DFT results

Q: What does PBE0 give for orthorhombic C2LaNi (No. 38)?
A: The TD is 500 K.
Measurements on it find a Debye temperature of 450 K (orthorhombic Amm2, ceramic, calorimetric, specific heat).

Task: estimate the B3LYP result for FeSi-type GaPd.
Answer: TD 264 K